Calculated properties

1. (NH4)4(CO3)(HCO3)2·H2O [Fmm2]: HSE06 calculated least direct gap 6.71 eV, calculated band gap with spin-orbit coupling 6.71 eV
2. tetragonal Sc₅Pd₄Sn [P4/mmm, No. 123]: r²SCAN colour CIELAB (L*) 73, colour CIELAB (a*) 2, colour CIELAB (b*) 12, colour CIELAB (C*) 13
3. monoclinic BaPd₂Sn₂ [P2₁/m, No. 11]: r²SCAN volume 24.5 Å³ per atom
4. tetragonal Ca₃Pd₅Ga₂ [P4/mbm, No. 127]: r²SCAN electrons per atom (filled shells, Pd 4d) 9.5, band centre from the Fermi level (filled shells, Pd 4d) -3.10 eV, electrons per atom (filled shells, Ga 4s) 1.3, band centre from the Fermi level (filled shells, Ga 4s) -6.79 eV, electrons per atom (filled shells, Ga 4p) 2.4, band centre from the Fermi level (filled shells, Ga 4p) -3.18 eV
5. orthorhombic ordered LaIn₀.₇₅Ga₀.₂₅ [Pmm2, No. 25]: r²SCAN states at the Fermi level 0.57 per eV per atom
6. triclinic C₁₀H₉O₃N₂Cl·H₂O [P1, No. 1]: r2SCAN+rVV10 nearest neighbours (H–O) 0.98 Å, nearest neighbours (H–N) 1.02 Å, nearest neighbours (C–H) 1.08 Å, nearest neighbours (C–O) 1.23 Å, nearest neighbours (C–N) 1.28 Å, nearest neighbours (C–C) 1.38 Å
7. tetragonal Ba₂InMoO₆ [I4/mmm, No. 139]: r2SCAN+U highest phonon frequency 799 cm-1, mean phonon frequency 284 cm-1, Debye temperature of the mean phonon frequency 546 K, widest phonon gap 75 cm-1, zero point energy 52.9 meV/atom, isochoric specific heat at 298 K 0.357 J/(g K)
8. Mn2CoGa [F-43m]: PBEsol+SOC net magnetic moment 1.82 μB per atom [measured: saturation moment per atom = 0.5125 μB (polycrystal, 5 K, SQUID VSM magnetisation)]
9. triclinic BaGa₂SiSe₆ [P1, No. 1], at 300 K: r2SCAN+rVV10 cubic forces at classical thermal displacements percent of harmonic 17, four phonon percent of heat carrying phonons scattering 12, tunnelling percent of conductivity 11
10. cubic ordered Cd₀.₇₅Zn₀.₂₅Se [P4̄3m, No. 215]: r2SCAN+rVV10 and r2SCAN strongest Raman line 51 cm-1, strongest Raman line percent of area 74, strongest Raman line efficiency 510 ×10⁻⁹ per cm per sr, total Raman efficiency 680 ×10⁻⁹ per cm per sr, mean electronic permittivity 6.53
11. (010)-oriented monoclinic Sr₃Ir₂Ga₄ surface [C2/m, No. 12], 4.5 Å film: vdW-DF work function 2.35 eV
12. (001)-oriented tetragonal La₂Pd₄InGa₃ surface [P4̄m2, No. 115], outermost layer half a plane of Pd, subsurface InGa: r²SCAN work function 4.22 eV